Calculated properties

| Compound | Symmetry | Case | Method | Calculated band gap [eV] | measured |
|---|---|---|---|---|---|
| monoclinic Sr6AsN | No. 12 | -3% uniaxial strain along [100], other dimensions held | r²SCAN | 0.00 | - |
| tetragonal CrRh4 | No. 87 | - | revTPSS | 0.00 | - |
| monoclinic AmOBr3 | No. 12 | - | HSE | 0.00 | - |
| monoclinic tetracyanoethylene (C6N4) | No. 14 | - | DD-RSH-CAM | 4.63 | - |
| tetragonal Cu6Cd3SnGe2S12 | No. 121 | - | HSE | 1.40 | - |
| HfSe2 | Pnma | - | HSE | 0.84 | HfSe2 (P-3m1): band gap = 1.1 eV |
| rhombohedral Cd3Mg5Te8 | No. 160 | - | GGA-PBEsol | 1.28 | - |
| trigonal CePu2O6 | No. 164 | - | r²SCAN | 0.56 | - |
| trigonal Hf2CoCu3Al2 | No. 156 | - | HISS | 0.00 | - |
| rhombohedral TlCeIn2Br6 | No. 146 | - | r²SCAN+U | 2.12 | - |
| trigonal Ge2Te3 | No. 162 | - | HSE06 with spin-orbit coupling | 0.00 | - |
| triclinic LiGeSe2 | No. 2 | - | HSE | 2.06 | band gap = 2.08 eV (UV-visible-NIR diffuse reflectance) |